Computed values

According to r²SCAN, Au3SbSeTe3 in R3m has an energy of formation of 0.06 eV per atom.
At the r²SCAN level, PbCd3S4 in Cc shows an energy of formation of -0.69 eV per atom.
At the PET-OMat-S (machine-learned potential) level, rhombohedral Ga₃B₂Sb₅ in R3m, No. 160 shows an energy of formation of 0.22 eV per atom.
At the r²SCAN+rVV10 level, CuSn(NH3)2(OH)6 in P-1 shows an energy of formation of -0.93 eV per atom.
At the r²SCAN level, orthorhombic Yb₄Cu₂Sn₅ in Pmmn, No. 59 shows an energy of formation of -0.59 eV per atom.
At the GGA-PBEsol level, rhombohedral ordered Ta₀.₂₅Nb₁.₇₅O₃ in R3, No. 146 shows an energy of formation of -2.51 eV per atom.
According to r²SCAN, tetragonal Mg₃NiAg₂ in P4/mmm, No. 123 has an energy of formation of -0.15 eV per atom.
At the r²SCAN-L level, monoclinic Hf₂WS₂Se₄ in Cm, No. 8 (remark: doubtful: it includes the strain energy of another functional's geometry) shows an energy of formation of -1.11 eV per atom.
According to r²SCAN, Mn2CuGa in Fm-3m has an energy of formation of -0.14 eV per atom.
According to optB88-vdW, monoclinic MnCo₂Se₄ in C2/m, No. 12 (remark: doubtful: it includes the strain energy of another functional's geometry) has an energy of formation of -0.27 eV per atom.
According to PET-OMat-S (machine-learned potential), tetragonal CrNbCN in P4/mmm, No. 123 has an energy of formation of -0.40 eV per atom.
At the r²SCAN level, K2Ca(CO3)2 in R-3m shows an energy of formation of -2.18 eV per atom.
According to r²SCAN+U, trigonal BaMnWO₆ in P312, No. 149 has an energy of formation of -2.45 eV per atom.
According to GGA-PBE, tetrahedrite Cu₁₂Sb₄S₁₃ has an energy of formation of -0.23 eV per atom. Experiment gives it a formation enthalpy of -929.8 kJ/mol, or -0.3323 eV/atom (powder, 298 K, EMF with a Cu+ solid electrolyte).
At the r²SCAN level, MgPd2Ga in P4/mmm shows an energy of formation of -0.69 eV per atom.
According to PET-OMAD-S (machine-learned potential), tetragonal Hf₅W₄ in I4/mmm, No. 139 has an energy of formation of 0.08 eV per atom.
According to r²SCAN, K2MnCl6 in Fm-3m has an energy of formation of -1.72 eV per atom.
According to r²SCAN, monoclinic Pb₃HgTe₄ in C2/c, No. 15 (ordered P1 structure with 42% unlike-atom pairs) has an energy of formation of -0.38 eV per atom.
According to vdW-DF-cx, LaIrAs in I41md (remark: doubtful: it includes the strain energy of another functional's geometry) has an energy of formation of -0.95 eV per atom.
According to r²SCAN, monoclinic Ti₂TaNbC₄ in P2/m, No. 10 has an energy of formation of -0.87 eV per atom.
At the r²SCANh level, rock-salt ZrC shows an energy of formation of -1.03 eV per atom. Measurements on it find a formation enthalpy of -44.4 kcal/mol, or -0.963 eV/atom (298 K).
According to r²SCAN, hexagonal Er₅Ga₃ in P6₃/mcm, No. 193 has an energy of formation of -0.58 eV per atom.
According to r²SCAN, tetragonal Y₂Ni₄PdGa₃ in P-4m2, No. 115 has an energy of formation of -0.56 eV per atom.
At the r²SCAN-L level, orthorhombic Pb₂SnSSe₂ in Imm2, No. 44 (remark: doubtful: it includes the strain energy of another functional's geometry) shows an energy of formation of -0.59 eV per atom.
At the r²SCAN+D3(BJ) level, trigonal Ti₃S₂Se₂Te₂ in P3m1, No. 156 shows an energy of formation of -1.24 eV per atom.
At the OFR2 level, rhombohedral Sc₂V₃Rh in R-3m, No. 166 shows an energy of formation of -0.19 eV per atom.
According to r²SCAN, quadruple perovskite AgCu₃V₄O₁₂ has an energy of formation of -1.85 eV per atom.
According to LDA, monoclinic In₃AlN₂As₂ in C2, No. 5 has an energy of formation of -0.32 eV per atom.
At the r²SCAN+rVV10 level, monoclinic Tl₂CaCeSe₄ in P2/m, No. 10 shows an energy of formation of -1.45 eV per atom.
According to HSE, tetragonal SrPt₂As in I-42d, No. 122 has an energy of formation of -0.84 eV per atom.
According to r²SCAN, rhombohedral La₂N in R-3m, No. 166 has an energy of formation of -1.01 eV per atom.
At the HSE level, NaYS2 in I41/amd (remark: doubtful: it includes the strain energy of another functional's geometry) shows an energy of formation of -2.02 eV per atom.